composition, source, cell volume
"SrO (rock-salt, Fm-3m, 8 atoms per cell)", experimental, "136.1 Å³, or 17.01 Å³ per atom"
"ZrRu2 (C14, P63/mmc, 12 atoms per cell)", experimental, "194.7 Å³, or 16.23 Å³ per atom"
"C9H6CrO3 (P21/m, 38 atoms per cell, 100 K, diffraction)", experimental, "421.9 Å³, or 11.10 Å³ per atom"
"MgO (Fm-3m, Z = 4, diffraction)", experimental, "74.74 Å³, or 9.34 Å³ per atom"
"CaRh6As4 (P-6m2, Z = 1, diffraction)", experimental, "168.6 Å³, or 15.33 Å³ per atom"
"UIr3 (Pm-3m, 4 atoms per cell)", experimental, "65.11 Å³, or 16.28 Å³ per atom"
"Ga2SnTa5 (W5Si3 type, I4/mcm, 32 atoms per cell)", experimental, "555.3 Å³, or 17.35 Å³ per atom"
"Rb2PbCl6 (Fm-3m, 36 atoms per cell, diffraction)", experimental, "1060 Å³, or 29.43 Å³ per atom"
"WO3 (P6/mmm, Z = 3, diffraction)", experimental, "179.8 Å³, or 14.99 Å³ per atom"
"CeMg2Si2 (P4/mmm, Z = 1, diffraction)", experimental, "104.1 Å³, or 20.83 Å³ per atom"
"BaPr2PdO5 (P4/mbm, Z = 2, diffraction)", experimental, "270.5 Å³, or 15.03 Å³ per atom"
"H5C5NO3 (P-1, Z = 2, 293 K, diffraction)", experimental, "281 Å³, or 10.03 Å³ per atom"
"SrS (Fm-3m, Z = 4, diffraction)", experimental, "218.1 Å³, or 27.26 Å³ per atom"
"Ba5Nb4O15 (P-3m1, 24 atoms per cell, powder XRD)", experimental, "342.4 Å³, or 14.27 Å³ per atom"
"C6H4O2NBr (Pna21, Z = 4, 200 K, diffraction)", experimental, "671.7 Å³, or 11.99 Å³ per atom"
"BaPt2 (C15 Cu2Mg type, Fd-3m, 24 atoms per cell)", experimental, "496.8 Å³, or 20.70 Å³ per atom"
"P2O5 (Pnma, Z = 4, 233 K, diffraction)", experimental, "322 Å³, or 11.50 Å³ per atom"
"SnMo6S8 (R-3, hexagonal axes, 45 atoms per cell, diffraction)", experimental, "829.5 Å³, or 18.43 Å³ per atom"
"TiFe2 (MgZn2 type, P63/mmc, 12 atoms per cell, 64.6 at% Fe)", experimental, "154.3 Å³, or 12.86 Å³ per atom"
"LaP3O9(H2O)3 (P-6, 22 atoms per cell)", experimental, "243.7 Å³, or 11.08 Å³ per atom"
"C11H11N2 (P-1, 48 atoms per cell, 100 K, diffraction)", experimental, "436.6 Å³, or 9.10 Å³ per atom"
"BaGa12O19 (magnetoplumbite, P63/mmc, Z = 2)", experimental, "674.2 Å³, or 10.53 Å³ per atom"
"Gd2Ti2O7 (pyrochlore, Fd-3m, Z = 8)", experimental, "1056 Å³, or 12.00 Å³ per atom"
"GdCo2Ni3 (alloy, P6/mmm, 6 atoms per cell)", experimental, "83.57 Å³, or 13.93 Å³ per atom"
"MnAl2O4 (spinel, Fd-3m, Z = 8)", experimental, "551.8 Å³, or 9.85 Å³ per atom"
"CsSmZnTe3 (Cmcm, 24 atoms per cell, 153 K, diffraction)", experimental, "871.4 Å³, or 36.31 Å³ per atom"
"C16H17NOS (P-1, 72 atoms per cell, 173 K, diffraction)", experimental, "679.9 Å³, or 9.44 Å³ per atom"
"LuAg4 (I4/m, Z = 2, diffraction)", experimental, "185 Å³, or 18.50 Å³ per atom"
"Li2S (fluorite, Fm-3m, Z = 4)", experimental, "187.1 Å³, or 15.59 Å³ per atom"
"H9C5N3 (P212121, 68 atoms per cell, 120 K, diffraction)", experimental, "575 Å³, or 8.46 Å³ per atom"
"LaNiBN (P4/nmm, 8 atoms per cell, diffraction)", experimental, "106.3 Å³, or 13.29 Å³ per atom"
"H11C5SN3 (P21/c, 80 atoms per cell, 213 K, diffraction)", experimental, "734.2 Å³, or 9.18 Å³ per atom"